r2SCAN meta-GGA predicts that AgMo (space group Pmma, #51) has a DOS within ~0.2 eV of E_F of 0.790 states/eV per atom, a mean Fermi velocity ⟨v_F⟩ of 4.002 10⁵ m/s, an orientationally averaged unscreened plasma frequency of 5.423 eV and a (ρλ)_avg over directions of 8.293 10⁻¹⁶ Ω m².
DFT (PBEsol) predicts that HfTiC2 (space group P4/mmm, #123) has a bulk modulus K of 255 GPa.
r2SCAN meta-GGA predicts that KSn2IrS6 (space group P-31m) has an energy released on O2 uptake of 4.01 eV per molecule and an O2 mass uptake (step 1) of 14.5 %.
r2SCAN+D4 gives gamma-GeSe (space group P63mc) a theoretical band gap E_g of 0.16 eV. In experiments on GeSe (P63mc), the optical gap is 0.5 eV (nanostructure, doped, 295 K, synchrotron FTIR absorbance).
r2SCAN meta-GGA gives TaCsF6 (space group F-43m, #216) a V/N of 24.7 Å^3/atom.
PBE+D3(BJ) gives an atomically thin sheet of SnPb3I8 (space group P2/m, #10) (2 layers) a cleavage energy E_cl of 0.20 J/m^2.
VASP (PBEsol) predicts that SnSe, doped with 10^20.2 cm⁻³ Na, grown at 500 °C with anion share 0.8 has a log₁₀ of the hole density in cm⁻³ of 20.22, a log10 of the compensating charge density in cm⁻³ of 14.35 and a dopant supersaturation of -0.169 eV.
r2SCAN meta-GGA predicts that PaBaOF5 (space group C2, #5) has a ρ of 6.53 g/cc, an energy above the convex hull of competing phases of 52 meV atom⁻¹ and an E_coh of 6.02 eV atom⁻¹.
r2SCAN meta-GGA gives Co3Ru2Si5 (110) (space group P4/mmm, #123) (4.1 Å film) a DOS within ~0.2 eV of E_F of 0.610 states/eV per atom.
r2SCAN meta-GGA gives PbCsSb (space group Imm2, #44) (temperature: 600, doping: 20) a two-signed S(600 K) of 692 uV/K and a ratio of best-axis to polycrystalline power factor (p-type) of 2.98.
DFT (PBE) predicts that Y2C (space group R-3m, #166) has a V/N of 23.0 Å^3/atom. Experimentally, it has a volume of 22.71 Å³/atom (diffraction).
HSE06+D3 predicts that CdLa2Se4 (space group I-42d, #122) has a net magnetic moment μ of 0.00 μ_B/atom.
r2SCAN+D3(BJ) gives a sheet of ZrSn2S3Se3 (space group Cm) (1 layer) a cleavage energy E_cl of 0.29 J/m^2.
a learned potential, Reuss's bound at 300 K, on a structure that the potential relaxed and DFT didn't predicts that Be2C (space group Fm-3m, #225) has a K_R (300 K, MLIP) of 198 GPa.
optB86b-vdW gives SnSiP (space group P-3m1, #164) a V/N of 22.4 Å^3/atom.
rev-vdW-DF2 gives an atomically thin sheet of Sn2MoS6 (space group R-3, #148) (1 layer) (remark: doubtful: the cells may differ in a second way, such as a distortion that only some of them made, so their differences needn't come from the stated change) a cleavage energy E_cl of 0.35 J/m^2.
HSE06 hybrid DFT predicts that PbNiF8 (space group P-1) has a theoretical minimum direct band gap of 3.91 eV.
DFT (PBEsol) predicts that LaKO2 (space group R-3m, #166) has a V/N of 18.2 Å^3/atom. As measured, it has a volume of 18.49 Å³/atom (diffraction).
r2SCAN+D4 gives Nb2CSe2 (space group R-3m) a ρ of 6.74 g/cc and a total DOS at the Fermi energy of 0.15 per eV per atom.
DFT (PBEsol) predicts that ZnTe has a lattice parameter along the a axis of 6.069 Å, a ρ of 5.736 g/cc, a ⟨d_NN⟩ of 2.628 Å and a shortest interatomic distance involving Zn of 2.628 Å. In the lab, it shows a = 6.103 Å (cubic) and a density of 5.64 g/cm³ (300 K).
LAK gives rock-salt YAs a theoretical band gap E_g of 0.00 eV.
r2SCAN+rVV10 gives K2NiF4-type Ca2GeO4 (space group I4/mmm) a shear elastic modulus of 99 GPa and an E of 245 GPa.
DFT (PBEsol) gives Ta2Co (space group I4/mcm) a V/N of 15.0 Å^3/atom. In the lab, it shows a volume of 15.49 Å³/atom (diffraction).
HSE06 hybrid DFT predicts that SnBaRb2Po4 (space group I-42m, #121) has a theoretical minimum direct band gap of 1.27 eV and a theoretical energy gap including spin-orbit interaction of 0.80 eV.
r2SCAN+rVV10 gives KBO2 (space group R-3c, #167) a pressure dependence of the mean index of refraction d⟨n⟩/dP of 9.58 10⁻³ per GPa, a maximum stress-optic coefficient of 6.4 per TPa, a highest AO figure of merit for longitudinal acoustic waves of 3.87 10⁻¹⁵ s³/kg and a Brillouin figure (n⁷p²/ρv)_max of 116.4 10⁻⁹ m² s/kg.
PET-MAD-S 1.6 (machine-learned potential) gives zinc-blende InP (space group F-43m) (-0.75% uniaxial strain along [001]) a lattice thermal conductivity at room temperature, averaged over x, y and z of 72.70 W/mK, a phonon thermal conductivity κ_ph in the plane normal to c at room temperature of 73.07 W/mK, a lattice thermal conductivity parallel to c (300 K) of 71.94 W/mK and an orientation-averaged phonon thermal conductivity at room temperature for isotopically pure material of 73.41 W/mK. Experimentally, unstrained InP (cubic, F-43m) has a thermal conductivity of 68 W/(m K) (300 K) and a thermal conductivity of 70 W/(m K). Experimentally, unstrained InP (zincblende, F-43m) has a thermal conductivity of 68 W/(m K) (298 K).
r2SCAN+rVV10 gives InRhLa2 (space group P4/mmm, #123) a net magnetic moment μ of 0.00 μ_B/atom.
DFT (PBEsol) predicts that In4As3N (space group Pm-3m) (remark: doubtful: the cell and its end members may not have kept one structure) has an enthalpy of mixing ΔH_mix from the Fm-3m end members InN and InAs of 273.3 meV atom⁻¹.
r2SCAN meta-GGA predicts that SrGaGe (space group P63/mmc) has a ρ of 5.14 g/cc, an energy above the convex hull of competing phases of 26 meV atom⁻¹, an E_coh of 3.45 eV atom⁻¹ and a total DOS at the Fermi energy of 0.34 per eV per atom.
r2SCAN meta-GGA predicts that Bi2Ca4O (space group I4/mmm, #139) has a lattice parameter along the a axis of 4.744 Å, a unit-cell edge length c of 16.52 Å, a ρ of 5.309 g/cc, a ⟨d_NN⟩ of 2.714 Å and a shortest nearest-neighbor distance of 2.372 Å. Experiment gives Bi2Ca4O (I4/mmm) a = 4.719 Å.
r2SCAN meta-GGA gives Ba4Li3SiP2 (0001) (space group R3m, #160) (remark: on the first side of (0001), nearest to Li and Si) a DFT-r2SCAN reaction barrier for N2 dissociation starting from the free molecule and clean surface of 0.76 eV, a ΔE‡_diss(N2*, r²SCAN) of 1.16 eV, a N2 dissociation TS energy (r2SCAN) of 0.76 eV and a r2SCAN dissociative adsorption energy of N2 (adjacent fragments) of -0.64 eV.
PBEsol, with HSE06's band energies gives Au2PbCl8 (space group I422, #97) a hole transport relaxation time τ_h of 4 fs, a hole mobility along the highest-mobility axis (full matrix elements) of 2 cm2/V·s, a hole DOS effective mass from the HSE06 band structure of 5.91 m_e, a hole mobility μ_h along the tetragonal, trigonal or hexagonal c axis of 1 cm2/V·s, an abs(S) at n_h = 10¹⁸ cm⁻³ (same model) of 690 uV/K and a hole mobility weighted by the density-of-states effective mass to the power 3/2 of 24 cm2/V·s.